Computed values

When tantalum palladium telluride (TaPd₆Te) (P4/mmm) is calculated with r2SCAN, the ρ × λ (worst axis) is 16.3 ×10⁻¹⁶ Ω m². When strontium nickel germanide (Sr₂Ni₅Ge₄) (C2/m) is calculated with r2SCAN, the E_f is -0.48 eV per atom. When the Nb-Pd-Pt compound NbPd₂Pt₃ (P2₁/m) is calculated with r2SCAN, the PDOS(EF) of niobium 4d orbitals per eV per atom of Nb is 0.70, the PDOS(EF) of palladium 4d orbitals per eV per atom of Pd is 0.32 and the PDOS(EF) of platinum 5d orbitals per eV per atom of Pt is 0.48. We ran HSEsol on As1 Cs2 F6 Rb1 (Fm-3m) and found that its absorption edge at α = 10 μm⁻¹ is 5.767 eV, its reflectivity at 589 nm is 5.219 %, its real part of the complex refractive index at 589 nm is 1.592, its extinction coefficient at 589 nm is 0.000, its real part of the complex refractive index at 193 nm is 1.684 and its extinction coefficient at 193 nm is 1.238. When a film of Pm-3m Ti₃AlC(110) on I-42d copper gallium sulfide (110) is calculated with r2SCAN+rVV10, the shortest nearest-neighbor distance across the interface is 2.35 angstrom and the dipole-induced potential shift at the interface is -1.41 eV. We ran r2SCAN on C4 N5 Rb1 (P2₁/c) and found that its rms displacement of Rb along the a axis at 298 K is 0.179 angstrom, its rms vibrational amplitude of Rb in the b direction at 298 K is 0.156 angstrom, its root-mean-square displacement of rubidium along the c axis at 298 K is 0.215 angstrom, its rms displacement of C along the a axis at 298 K is 0.174 angstrom, its rms vibrational amplitude of C in the b direction at 298 K is 0.169 angstrom and its root-mean-square displacement of carbon along the c axis at 298 K is 0.199 angstrom. We ran r2SCAN on the Ag-Ga-Al compound Ag₄Ga₂Al₃ (P3m1) and found that its Re(ε) at 633 nm is -37 and its imaginary permittivity ε″ at 633 nm is 22. When the Hf-Ag compound HfAg₉ (C2/m) is calculated with r2SCAN, the unscreened intraband plasma energy is 4.52 eV, the smallest principal Drude plasma energy ħω_p is 3.95 eV, the lowest volume plasmon energy Ep is 8.91 eV, the quasi-static Q_LSPR (−ε1/ε2) at 633 nm is 0.43, the total solar absorptance of an opaque surface is 34 % and the daylight transmittance of a 10 nm film is 23 %. When Ba1 N8 O1 Si6 (Imm2) is calculated with r2SCAN, the Ba phonon band center is 74 cm^-1, the Si phonon band center is 547 cm^-1, the O phonon band center is 539 cm^-1 and the N phonon band center is 653 cm^-1. When MoSeS (P-3m1) is calculated with r2SCAN+rVV10, the K0 is 51 GPa. When Rb2Ti4H3F21 (P-1) is calculated with HSE06, the calculated Eg is 6.91 eV. We ran r2SCAN+rVV10 on Cl2 F6 O2 Sb1 (P-1) and found that its K0 is 14 GPa. We ran r2SCAN with spin–orbit coupling on p-type transport in As1 Cu1 Ge1 Zr1 (P4/nmm) (remark: The undoped crystal's own electrons and holes change the coefficient by 10 μV/K or more up to 10²¹ per cm³ at 300 K, up to 10²¹ at 600 K and up to 10²¹ at 900 K, and the second set's often at heavier doping and lower temperature too. Those values, of which some even have their sign reversed, hang on the overlap, and on giving electrons and holes the same relaxation time. r2SCAN can close a real gap) and found that its Seebeck coefficient at 600 K and a carrier concentration of 1e+18 cm⁻³ is -16 μV/K, its Seebeck coefficient at 600 K and a carrier concentration of 1e+19 cm⁻³ is -16 μV/K, its Seebeck coefficient at 600 K and a carrier concentration of 1e+20 cm⁻³ is -16 μV/K and its Seebeck coefficient at 600 K and a carrier concentration of 1e+21 cm⁻³ is 3 μV/K. We ran r2SCAN on copper germanide (Cu₅Ge) (P-62m) and found that its volume per atom is 12.0 Å3/atom. When chromium titanium oxide (CrTi₂O₅) (Cmcm) is calculated with r2SCAN+U, the volume per atom is 11.7 Å3/atom. As measured, CrTi2O5 (C2/c) has a volume of 10.37 Å³/atom (diffraction). We ran r2SCAN with HSE06 band edges on a Mg-on-Hg antisite defect in Hg1 Mg1 P4 Si2 (I-4) (Δμ at the growth limit of lowest defect ΔHf) and found that its charge-state 0 formation energy (EF at the VB maximum) is -0.05 eV. We ran r2SCAN on KInF4 (Pnma) and found that its K/μ is 1.69, its longitudinal sound velocity vL is 3.84 km s⁻¹, its sound velocity vT (shear mode) is 2.21 km s⁻¹, its average sound speed v_avg is 2.45 km s⁻¹, its Debye temperature is 285 K and its theoretical minimum κL is 0.70 W/m·K. When ScZn2Al2 (I4/mmm) is calculated with r2SCAN, the average partial charge on scandium by Bader partitioning is 1.56 e, the average partial charge on zinc by Bader partitioning is -1.77 e and the average partial charge on aluminum by Bader partitioning is 0.99 e. We ran PBEsol on Na replacing Ca in calcium cobalt arsenide (CaCo₂As₂) (Cmme) (1/6 substitution) and found that its cell length a is 5.708 angstrom, its b-axis length is 5.711 angstrom, its unit cell dimension c is 9.391 angstrom, its average distance from the dopant site to its 18 nearest neighbors is 3.140 angstrom and its change in cell volume per atom is -0.258 %. When P63/mmc MoSe2(0001) on P-3m1 Nd2O2Se(0001) is calculated with r2SCAN+rVV10, the work per unit area to separate the interface into two free surfaces is 0.37 J/m^2, the shortest nearest-neighbor distance across the interface is 3.17 angstrom and the dipole-induced potential shift at the interface is 0.15 eV. When francium iridium hydride (Fr₃IrH₆) (Fm-3m) is calculated with r2SCAN, the electron effective mass mn* (density of states) is 1.2 m₀, the CB effective density of states at room temperature is 3.4e+19 per cm³, the energy separation to the next conduction band is 0.00 eV, the hole effective mass mh* is 17 m₀, the m*_DOS,h is 23 m₀ and the valence-band effective DOS at room temperature is 2.8e+21 per cm³. We ran r2SCAN+rVV10 with HSE06 band edges on F replacing S in rubidium sodium sulfide (RbNaS) (P4/nmm) and found that its unpaired electron number in the q = +1 state is 0.00 and its unpaired electron number in the q = 0 state is 1. When the gallium nitride/Al₀.₆Zr₀.₄O₁.₇ interface is calculated with r2SCAN with hybrid band edges (remark: a learned potential made the glass; this method failed a lab check: barrier for electrons), the conduction band discontinuity (insulator relative to the semiconductor) is 2.249 eV. We ran HSE06 on the complex formed by C replacing N and an Al-site vacancy in aluminum nitride (AlN) (remark: C_N–v_Al(+2) can rearrange into a lower defect; C_N–v_Al(+2) may not be converged; C_N–v_Al can rearrange into a lower defect) and found that its magnetic moment (q = +2) is 0 μ_B. We ran HSE06 on iron vanadium oxide (FeV₃O₈) (Cm) and found that its high-frequency dielectric constant is 5.70, its index of refraction is 2.39, its birefringence Δn is 0.279, its reflectance in the transparent region below the gap is 0.168 and its αe is 20.1 Å³ per formula unit. When magnesium zinc oxide (MgZnO₂) (Pmc2₁) is calculated with HSE06, the volume per atom is 11.9 Å3/atom. When lithium scandium uranium sulfide (Li₃Sc₂US₆) (C2/m) is calculated with r2SCAN, the magnetic moment per atom is 0.25 μ_B/atom. When potassium calcium phosphide (KCaP) (P4/nmm) is calculated with r2SCAN, the E_f is -0.76 eV per atom. We ran PBEsol on scandium gallium nitride (ScGa₂N₃) (Immm) and found that its volume per atom is 10.1 Å3/atom. When strontium indium ruthenium oxide (Sr₂InRuO₆) (P2₁/c) is calculated with r2SCAN, the electron band mass is 3.60 m₀. When chromium rhodium phosphide (Cr₃RhP₄) (Pm) is calculated with r2SCAN (remark: metallic, and in good metals electrons carry most of the heat), the K/μ is 1.27, the longitudinal sound velocity vL is 6.28 km s⁻¹, the sound velocity vT (shear mode) is 3.89 km s⁻¹, the average sound speed v_avg is 4.29 km s⁻¹, the Debye temperature is 534 K and the theoretical minimum κL is 1.4 W/m·K. When Cu3GaSe4 (I-42m) is calculated with r2SCAN, the ρ × λ (worst axis) is 16.5 ×10⁻¹⁶ Ω m².